crystal & space group & system & theory & volume [Å³ per atom] & measured \\
\hline
tetragonal SmFe₄Al₈ & I4/mmm & - & r2SCAN meta-GGA & 14.8 & - \\
rhombohedral Zn₂Sn₂S₃Se & R3m & - & PET-OMAD-S (machine-learned potential) & 21.7 & - \\
chalcopyrite BeGeP₂ & - & - & HSE06+D3 & 16.8 & - \\
trigonal RbAgPuCl₆ & P-31c & - & r2SCAN+U & 33.8 & - \\
monoclinic In₃GaAl₂As₅P & Cm & - & PET-OMAD-S (machine-learned potential) & 24.9 & - \\
orthorhombic Y₂Rh₃Al₉ & Cmcm & - & r2SCAN meta-GGA & 16.6 & - \\
monoclinic HfGe & P2₁/m & - & r2SCAN meta-GGA & 18.1 & - \\
tetragonal MgIn₁₉ & P4/mmm & - & r2SCAN meta-GGA & 25.9 & - \\
monoclinic Sc₂GaN₃ & P2/m & - & r2SCAN meta-GGA & 11.5 & - \\
trigonal LiCePd₂As₂ & P-3m1 & - & r2SCAN meta-GGA & 18.1 & - \\
cubic CdSe & F-43m & (110)-plane biaxial strain: -3% & PET-OMat-S (machine-learned potential) & 28.9 & unstrained CdSe (P63mc): volume 28.05 Å³/atom (diffraction) \\
tetragonal perovskite CsSrCl₃ & - & - & mBEEF & 36.6 & - \\
orthorhombic FeAl₃Si₂ & Pbcn & - & r2SCAN meta-GGA & 14.2 & - \\
orthorhombic PtNiCu₂Al₄ & Pmmm & - & DFT (PBEsol) & 13.0 & - \\
tetragonal YNbO₄ & - & (001)-plane biaxial strain: -2% & r2SCAN meta-GGA & 12.0 & unstrained YNbO4 (C2/c): volume 12.36 Å³/atom (diffraction) \\
triclinic C₁₂H₁₉Cl₂N₃OPd & P-1 & - & r2SCAN+rVV10 & 9.8 & - \\